Simulation summary

As measured, unstrained Ba0.5Sr0.5Nb2O6 (alloy, P4bm) has a smallest direct gap of 4.4 eV (photoelectrolysis quantum efficiency). With PBEsol, we obtain for BaSrNb4O12 (SBN50) (P2/m) (+1.2% biaxial strain in the (100) plane) a calculated lowest direct bandgap of 3.027 eV.

Measurements on unstrained Pb2ScNbO6 (alloy, Pm-3m) find a band gap of 3.2 eV (optical absorption edge). With optB88-vdW, we obtain for Pb2ScNbO6 (PSN) (P4/mmm) (on the lattice of Pb2AlNbO6) a calculated lowest direct bandgap of 1.139 eV.

With SOGGA11-X, we obtain for C10H5F5Fe (P21/m) a calculated lowest direct bandgap of 7.074 eV.

Calculations on C6H12S2 (P-1) with GW (G₀W₀@HSE06) yield a calculated lowest direct bandgap of 5.419 eV.

With PBEsol, we obtain for AuCl4Li3 (R3m) a calculated lowest direct bandgap of 1.600 eV.

When unstrained CuGaSe2 (chalcopyrite, I-42d) is measured, the band gap is 1.72 eV. Calculations on chalcopyrite CuGaSe2 (I-42d) (+2.25% biaxial strain in the (110) plane, other dimensions held) with r2SCAN+D3(BJ) yield a calculated lowest direct bandgap of 0.451 eV.

Calculations on a sheet of AlGaSSe (two layers, turned 180°, Se over Se) with HISS yield a calculated lowest direct bandgap of 3.304 eV.

With HSE06, we obtain for Ba2SeH2 (I4/mmm) (+0.5% biaxial strain in the (100) plane) a calculated lowest direct bandgap of 2.933 eV, an energy difference ΔE with respect to the unstrained lattice of 0.330 meV/atom and a mean in-plane stress (negative in compression) of 0.425 GPa.

With TM, we obtain for CsH2KPt (R3m) (on the lattice of CsRbPtH2) a calculated lowest direct bandgap of 2.190 eV.

Calculations on the (100) surface of ordered Ga0.5Al0.5Sb (Pca21) (15.0 Å film) with HSE06 yield a calculated lowest direct bandgap of 0.806 eV.

With HSE12, we obtain for pyrite-type N2Si a calculated lowest direct bandgap of 7.930 eV.

Calculations on Ge2S8SiSn (P-4) with HSE06 yield a calculated lowest direct bandgap of 3.605 eV.

With r2SCAN+D4, we obtain for I2Mg2Se (P-3m1) a calculated lowest direct bandgap of 3.624 eV.

With HSE06, we obtain for Cl6SiZn (R-3) a calculated lowest direct bandgap of 3.718 eV.

Calculations on Br6Cs2HgSn (R-3) (+3.6% biaxial strain in the (0001) plane) with evGW0@r2SCAN yield a calculated lowest direct bandgap of 2.266 eV.

Calculations on Cl6PbPd (R-3m) with r²SCAN yield a calculated lowest direct bandgap of 1.095 eV.